DFT results

orthorhombic Ge2Hg3K2Se8 (Aea2, orthorhombic) | DD-r²SCANH with spin-orbit coupling | calculated E_gap: 2.19 eV
cubic Rb3SbTe4 (I-43m, cubic) | DSH | calculated E_gap: 2.02 eV
monoclinic selenium(IV) oxide (C2/c, monoclinic) | rVV10 | calculated E_gap: 2.34 eV
trigonal AuInNi2Sn4 (P-3m1, trigonal) | DFT (r2SCAN) | calculated E_gap: 0.00 eV
monoclinic AlCdCuS3 (Cm, monoclinic), biaxially strained by +1% in the (001) plane | r²SCAN-L | calculated E_gap: 0.84 eV
trigonal N2SeTh2 (P-3m1, trigonal), [1-100] axis strained uniaxially by +1% | HISS+SOC | calculated E_gap: 2.75 eV
Rb2KNb3O9 (P3m1), at 6 GPa | revPBE0 | calculated E_gap: 4.49 eV
cubic GePtTe (P2_13, cubic) | hybrid DFT (HSE06) | calculated E_gap: 0.52 eV
orthorhombic GdK3P2 (Ibam, orthorhombic) | hybrid DFT (HSE06) | calculated E_gap: 1.73 eV
orthorhombic GeO4Ti (Cmmm, orthorhombic), cell parameters taken from GeSiO4 | DD-PBE0 | calculated E_gap: 3.27 eV
monoclinic CdF6HgLi2 (Cm, monoclinic) | hybrid DFT (HSE06) | calculated E_gap: 4.48 eV
tetragonal Pd6SnTe2 (I4mm, tetragonal), (100) face, 4.0-Å-thick slab | HSE12s | calculated E_gap: 0.00 eV
tetragonal Al2WZn (I4/mmm, tetragonal) | hybrid DFT (HSE06) | calculated E_gap: 0.00 eV
Pb3Zn2Se2Te3 (Cm) | rev-vdW-DF2 | calculated E_gap: 0.33 eV
tetragonal Ba2H2Se (I4/mmm, tetragonal), uniaxial [100] strain of +1.6%, laterally clamped | DFT (PBEsol) | calculated E_gap: 1.97 eV
rhombohedral Mn2NbO24P6Ti3 (R3, rhombohedral) | hybrid DFT (HSE06) | calculated E_gap: 1.35 eV
monoclinic C4H10Cl2S2Zn (P2_1/c, monoclinic) | hybrid DFT (HSE06) | calculated E_gap: 6.06 eV
monoclinic neodymium orthotantalate (P2/c, monoclinic) | hybrid DFT (HSE06) (remark: 4f levels left out) | calculated E_gap: 5.59 eV
Ba2HoPaSb4 (P2/m) | hybrid DFT (HSE06) (remark: 4f levels left out) | calculated E_gap: 0.35 eV
Ag8AlRh7S16 (C2/m) | r²SCANh | calculated E_gap: 1.78 eV
hexagonal AgAlCo2 (P-6m2, hexagonal) | PBEsol+DMFT | calculated E_gap: 0.00 eV
orthorhombic CuNi6Zn5 (Immm, orthorhombic) | DFT (r2SCAN) | calculated E_gap: 0.00 eV
orthorhombic Ga2Y9Zn (Cmmm, orthorhombic) | HISS | calculated E_gap: 0.00 eV
orthorhombic lanthanum scandium oxide (Pnma, orthorhombic) | G0W0 with spin-orbit coupling | calculated E_gap: 6.97 eV [observed: band gap = 6.0 eV (onset of optical conductivity)]